Simulation summary

When α-hexacelsian (BaAl2Si2O8) is calculated with r2SCAN0, the calculated minimum vertical band gap is 7.952 eV. When LaAlP2O6 (space group R-3m) (under an applied pressure of 5 GPa) is calculated with HSE06, the calculated minimum vertical band gap is 4.393 eV and the orientationally averaged effective hole mass (harmonic average) is 1.637 mₑ. When Li2Ga2Se3Te (space group C2) is calculated with r2SCAN0, the calculated minimum vertical band gap is 3.851 eV. When Al2SSe2 (space group Cc) (+2% biaxial strain in the (010) plane) is calculated with HSE06, the calculated minimum vertical band gap is 3.448 eV. When BaAg2SnS2Se2 (space group C2) is calculated with HSE06, the calculated minimum vertical band gap is 1.280 eV. When NaLi3Au4Br8 (space group R-3m) (+1.2% biaxial strain in the (0001) plane) is calculated with HSE06, the calculated minimum vertical band gap is 4.057 eV, the E_strained − E_unstrained is 0.380 meV per atom and the mean in-plane normal stress in the tension-positive convention is 0.222 GPa. We ran HSE06+D3(BJ) on LaH2I (space group R-3m) (under +3% shear between [11-20] and [1-100]) and found that its calculated minimum vertical band gap is 3.346 eV, its E_strained − E_unstrained is 2.260 meV per atom and its shearing stress (τ) is 1.235 GPa. We ran HSE06 on HfSnS4 (space group I-4) and found that its calculated minimum vertical band gap is 2.702 eV. When MgZn3Se3Te (space group Pmm2) is calculated with PBEsol, the calculated minimum vertical band gap is 1.171 eV. We ran GW (G0W0 from HSE06) on wurtzite InAs (space group P63mc) and found that its calculated minimum vertical band gap is 0.533 eV. Experimentally, InAs (wurtzite, P63mc) has a band gap of 0.48 eV (nanostructure, 10 K, polarized photocurrent spectroscopy). We ran HSE06 on BaCdF4 (space group Cmc21) and found that its calculated minimum vertical band gap is 6.298 eV. When Zn3SSe2 (space group I-4m2) (+2.4% biaxial strain parallel to (001), zero out-of-plane strain) is calculated with mTASK, the calculated minimum vertical band gap is 3.119 eV. When TlSbF6 (space group R-3m) (+1.5% shear strain between [1-100] and [11-20]) is calculated with HSE06, the calculated minimum vertical band gap is 5.939 eV. When La2Sn2O7 (space group Fd-3m) (under +2.25% shear between [001] and [110]) is calculated with HSE06, the calculated minimum vertical band gap is 4.481 eV, the E_strained − E_unstrained is 2.020 meV per atom and the shearing stress (τ) is 2.059 GPa. When unstrained La2Sn2O7 (pyrochlore, Fd-3m) is measured, the band gap is 4.3 eV. When Ba2Lu2O5 (space group Ima2) is calculated with HSE06, the calculated minimum vertical band gap is 3.812 eV. We ran r2SCANh on In2Al3As3P2 (space group Imm2) (under an applied pressure of 4 GPa) and found that its calculated minimum vertical band gap is 2.072 eV.